Calculated properties

Calculations on vulcanite CuTe in Pmmn with r2SCAN+rVV10 yield an energy above hull of 0.0 meV/atom, a cohesive energy of 3.39 eV/atom, a states at Fermi level of 0.35 per eV per atom, an unenhanced Sommerfeld coefficient of 1.68 mJ/(mol K²), a density of 6.99 g/cm³ and a formation energy with spin-orbit coupling of -0.065 eV/atom. In the lab, it shows a cohesive energy of 578 kJ/mol (heats of formation), a density of 7.09 g/cm³ (orthorhombic, 298 K) and a formation enthalpy of -23.6 kJ/mol (powder, 298 K, emf).
Calculations on NiPd₅Al₆ in Immm with r2SCAN yield an energy above hull of 42 meV/atom, a cohesive energy of 4.73 eV/atom, a states at Fermi level of 0.32 per eV per atom, an unenhanced Sommerfeld coefficient of 8.9 mJ/(mol K²) and a density of 7.54 g/cm³.
With r2SCAN, we obtain for Ba7Mg2Au2 in Cmmm an energy above hull of 76 meV/atom, a cohesive energy of 2.50 eV/atom, a states at Fermi level of 0.94 per eV per atom, an unenhanced Sommerfeld coefficient of 24.4 mJ/(mol K²), a density of 4.51 g/cm³ and a formation energy with spin-orbit coupling of -0.271 eV/atom.
With r2SCAN, we obtain for AgRh₅Se₈ in F4̄3m an energy above hull of 43 meV/atom, a cohesive energy of 4.03 eV/atom, a states at Fermi level of 0.42 per eV per atom, an unenhanced Sommerfeld coefficient of 13.9 mJ/(mol K²) and a density of 7.28 g/cm³.
With r2SCAN, we obtain for Sr₂Pt₃AlGe₄ in P4̄m2 an energy above hull of 75 meV/atom, a cohesive energy of 4.75 eV/atom, a states at Fermi level of 0.36 per eV per atom, an unenhanced Sommerfeld coefficient of 8.6 mJ/(mol K²), a density of 9.05 g/cm³ and a formation energy with spin-orbit coupling of -0.764 eV/atom.
With r2SCAN, we obtain for La₃Pt₂Al₄ in C2/m an energy above hull of 60 meV/atom, a cohesive energy of 5.04 eV/atom, a states at Fermi level of 0.75 per eV per atom, an unenhanced Sommerfeld coefficient of 16.02 mJ/(mol K²), a density of 7.12 g/cm³ and a formation energy with spin-orbit coupling of -0.868 eV/atom.
With r2SCAN+rVV10, we obtain for Bi₂In₂Te₅ in P3̄m1 an energy above hull of 74 meV/atom, a cohesive energy of 2.82 eV/atom, a states at Fermi level of 0.46 per eV per atom, an unenhanced Sommerfeld coefficient of 9.72 mJ/(mol K²), a density of 7.30 g/cm³ and a formation energy with spin-orbit coupling of -0.255 eV/atom.
With r2SCAN, we obtain for La2Ir5Ge3 in Ibam an energy above hull of 51 meV/atom, a cohesive energy of 6.25 eV/atom, a states at Fermi level of 0.56 per eV per atom, an unenhanced Sommerfeld coefficient of 13.3 mJ/(mol K²), a density of 12.9 g/cm³ and a formation energy with spin-orbit coupling of -0.728 eV/atom.
With r2SCAN+rVV10, we obtain for La₅CuBi₃ in P6₃/mcm an energy above hull of 29 meV/atom, a cohesive energy of 4.56 eV/atom, a states at Fermi level of 0.79 per eV per atom, an unenhanced Sommerfeld coefficient of 16.83 mJ/(mol K²), a density of 8.22 g/cm³ and a formation energy with spin-orbit coupling of -0.884 eV/atom.
With r2SCAN, we obtain for Ba₃PtO₆ in C2/m an energy above hull of 61 meV/atom, a cohesive energy of 4.90 eV/atom, a states at Fermi level of 0.43 per eV per atom, an unenhanced Sommerfeld coefficient of 10.1 mJ/(mol K²), a density of 6.93 g/cm³ and a formation energy with spin-orbit coupling of -2.043 eV/atom.
With r2SCAN, we obtain for Ca3Y in P-6m2 an energy above hull of 53 meV/atom, a cohesive energy of 2.54 eV/atom, a states at Fermi level of 0.52 per eV per atom, an unenhanced Sommerfeld coefficient of 4.88 mJ/(mol K²) and a density of 2.18 g/cm³.
Calculations on Zr₂Au₃Zn₅ in Cmc2₁ with r2SCAN yield an energy above hull of 28 meV/atom, a cohesive energy of 3.27 eV/atom, a states at Fermi level of 0.41 per eV per atom, an unenhanced Sommerfeld coefficient of 9.8 mJ/(mol K²), a density of 10.69 g/cm³ and a formation energy with spin-orbit coupling of -0.391 eV/atom.